Calculated properties

Calculations on tetragonal Ba2Pt4CuSn3 (space group P-4m2, tetragonal) with r²SCAN yield a plasma frequency of 4.32 eV, a root-mean-square Fermi velocity of 5.81 ×10⁵ m/s, an interconnect figure of merit ρλ of 15.6 ×10⁻¹⁶ Ω m², a lowest plasma frequency ωp of 3.04 eV, a maximum plasma frequency of 4.83 eV and a resistivity–mean free path product along the best axis of 12.4 ×10⁻¹⁶ Ω m². Calculations on monoclinic Li4CoPdO6 (space group C2, monoclinic) with HSE yield a magnitude of the largest Co magnetic moment within atomic spheres of 1.03 Bohr magnetons. With r2SCAN+rVV10, we obtain for orthorhombic CsI5 (space group Cmcm, orthorhombic) a volume per atom of 46.3 Å3/atom. With r²SCAN, we obtain for delta-AuSn (space group P63/mmc) a median-to-maximum ratio of the plasma frequencies along the three principal axes of 1, a fraction of incident solar radiation absorbed by a flat surface of 23 %, a LSPR quality factor −ε′/ε″ (λ = 1550 nm) of 0.86, a reflectance at 1550 nm of 81 % and a reflectance difference between polarizations at 1550 nm of 1 points. Calculations on Hf2ZrPd4As4 (space group Pm) with r²SCAN yield a Hf 5d electron count per atom (filled states) of 3.0, a barycentre of the filled part of the Hf 5d band referenced to the Fermi energy of -3.24 eV, a Zr 4d electron count per atom (filled states) of 3.0, a barycentre of the filled part of the Zr 4d band referenced to the Fermi energy of -3.01 eV, a Pd 4d electron count per atom (filled states) of 9.2 and a barycentre of the filled part of the Pd 4d band referenced to the Fermi energy of -3.75 eV. With r²SCAN, we obtain for tetragonal CsK2Mg2F7 (space group I4/mmm, tetragonal) an abs(CQ) for K of 1.55 MHz, a max. NQR freq. (K) of 0.774 MHz, a principal component of the electric field gradient at the magnesium site of -0.122 ×10²¹ V/m², a η of the EFG at Mg of 0.00, an abs(CQ) for Mg of 0.587 MHz and a max. NQR freq. (Mg) of 0.176 MHz. Calculations on L10 PdAu with r²SCAN yield a hyperbolic window width of 0.00 eV and a ⟨ε2^inter⟩ (800–2500 nm) of 25. Calculations on Ba5Ti4TaO15 (space group Cmmm) with HSE yield a calculated energy band gap of 0.00 eV. Calculations on orthorhombic Ba6HfSn3O14 (space group Amm2, orthorhombic) with GGA-PBEsol yield a formation enthalpy of -2.68 eV/atom. Calculations on cubic Os3Sn7 (space group Im-3m, cubic) with r²SCAN yield a Bader partial charge averaged over Os sites of -1.10 e and a Bader partial charge averaged over Sn sites of 0.47 e. With r2SCAN shifted to the HSE06 gap, we obtain for monoclinic titanyl sulfate (space group C2/c, monoclinic) a photon energy at which the direct absorption coefficient reaches 1 μm⁻¹ of 4.35 eV, a calculated absorption edge offset above Eg of 0.04 eV, a photon energy at which the direct absorption coefficient reaches 10 μm⁻¹ of 4.51 eV, an optical absorption coefficient for vertical transitions at a wavelength of 589 nm of 0.00 per μm and an ideal solar cell efficiency for a 0.5 μm thick absorber with direct absorption only of 0.0 %. In the lab, the interface of SiC with GaN shows a valence band offset of 1.02 eV (in size, on 6H-SiC, type-II). Calculations on F-43m GaN(110) on F-43m SiC(110) with r2SCAN+rVV10 with dielectric-dependent hybrid r2SCAN band edges yield a valence band offset Ev(film) − Ev(substrate) of -1.05 eV. Calculations on orthorhombic Ni6RhCu (space group Fmmm, orthorhombic) with r²SCAN yield a magnetization M of 0.65 μ_B/atom. With r2SCAN+rVV10, we obtain for Na2Cu3Se3 (space group Cmcm) a smallest principal plasma frequency ħω_p of 0.23 eV, a median-to-maximum ratio of the plasma frequencies along the three principal axes of 0.82, a fraction of incident solar radiation absorbed by a flat surface of 63 %, a visible light transmission (VLT) at 10 nm film thickness of 95 %, a LSPR quality factor −ε′/ε″ (λ = 633 nm) of 0.00 and a reflectance at 633 nm of 7 %. In the lab, GaS (P63/mmc) shows a thermal conductivity of 10 W/(m K) (single crystal, in the basal plane, 295 K, steady-state heat flow). Calculations on rhombohedral gallium(II) sulfide (space group R3m, rhombohedral) (temp. 300 K) with r2SCAN+rVV10 yield a lattice thermal conductivity along the a axis of 40 W/(m K), a lattice thermal conductivity along the b axis of 40 W/(m K) and a κL,c of 2.5 W/(m K). With HSE, we obtain for sulfur at the oxygen position in amorphous silicon-oxygen (33.3 at.% Si and 66.7 at.% O) (arithmetic mean over sites) (remark: this method missed its lab check; a learned potential made the glass; HSE06 spreads holes too much in silica) an Et − EV, vertical transition -1 → 0 of 4.94 eV and an EC − Et, vertical transition -1 → 0 of 2.55 eV. With HSE06 with spin–orbit coupling, we obtain for mobile electrons in orthorhombic SrMgGe (space group Pnma, orthorhombic) a (PF/τ)_max (300 K) of 15 ×10¹⁰ W/(m K² s), a (PF/τ)_max (600 K) of 46 ×10¹⁰ W/(m K² s) and a (PF/τ)_max (900 K) of 76 ×10¹⁰ W/(m K² s). With HSE, we obtain for trigonal SrSmInBr6 (space group P-31c, trigonal) (remark: 4f levels left out) a calculated direct gap Eg^dir of 3.90 eV. Calculations on monoclinic Rb2ZnSeS (space group P21/m, monoclinic) with r2SCAN+rVV10 yield a mh* along b of 0.41 m_0 and an effective hole mass along the crystallographic c axis of 8.1 m_0. With r²SCAN, we obtain for rhombohedral ThSc3Ru4 (space group R-3m, rhombohedral) a Bader partial charge averaged over Th sites of 1.18 e, a Bader partial charge averaged over Sc sites of 1.52 e and a Bader partial charge averaged over Ru sites of -1.44 e. With r²SCAN, we obtain for half-Heusler MgCuBi (space group F-43m, cubic) a temperature coefficient of resistivity at 300 K of 0.35 % per K, an electrical resistivity at 77 K of 3.4 uOhm cm, a 8 nm wire resistivity at 300 K along the best of three axes of 53 uOhm cm, a current-weighted carrier mean free path ℓ (300 K) of 21 nm, a Drude relaxation time at 300 K of 25 fs and an electronic thermal conductivity from the Wiedemann–Franz law at 300 K of 41 W/(m K). With HSE, we obtain for monoclinic KCuMnCl5 (space group C2/c, monoclinic) a calculated energy band gap of 1.13 eV. Calculations on Pnnm CuSe2(010) on Pm-3m PrHg(100) with r2SCAN+rVV10 yield a d_min (film–substrate) of 2.56 Å. With r²SCAN, we obtain for hexagonal Y3Pd2PtIn3 (space group P-62m, hexagonal) a DOS at EF with SOC of 0.86 per eV per atom. With r²SCAN, we obtain for tetragonal BaMg2Hf2O7 (space group I4/mmm, tetragonal) a band-gap shift per unit pressure of 12.2 meV/GPa, a calculated band gap volume deformation potential of -1.96 eV, a calculated logarithmic volume derivative of the minimum direct bandgap of -0.77 eV and a hydrostatic bulk modulus of 160 GPa. Experiment gives CoCu2O3 (Pmmn) a band gap of 1.34 eV (nanostructure, diffuse reflectance). Calculations on orthorhombic CoCu2O3 (space group Cmmm, orthorhombic) with BLYP (remark: not the ground state) yield a calculated energy band gap of 0.00 eV. With r²SCAN, we obtain for the lutetium-sulfur pair (Lu_Hf–S_O) in monoclinic hafnium oxide (remark: the host may rearrange around Lu_Hf–S_O(+5); Lu_Hf–S_O(+5) may not be converged; a level of Lu_Hf–S_O may be missing) a metastable (5+/4+) level relative to the valence band maximum of 1.07 eV. With r²SCAN, we obtain for Sr5Ca2Sn3N2 (space group Cmmm) a (ρλ)_max (worst transport axis) of 617 ×10⁻¹⁶ Ω m². Calculations on orthorhombic Y4B3 (space group Pmmm, orthorhombic) (spin-paired calculation) with r²SCAN yield a crystal density of 4.58 g/cm3, a cohesive energy of the solid of 5.37 eV/atom and a DOS at EF of 0.858 per eV per atom. With r2SCAN+rVV10, we obtain for amorphous lanthanum aluminum oxide (Al/(La+Al) = 0.16) (remark: a learned potential made the glass) a high-frequency dielectric constant of 4.04 and a static permittivity εs of 24.1. With r²SCAN, we obtain for the (0 1 0) surface of β-molybdenum trioxide (O termination above a half-occupied layer of O and Mo) an isotropic surface stress f (tensile positive) of 1.2 N/m. With r²SCAN, we obtain for monoclinic Zr3Ti4NiSi8 (space group Pm, monoclinic) a cell parameter a of 5.133 Å, a cell parameter along the b axis of 3.711 Å and a c of 13.04 Å.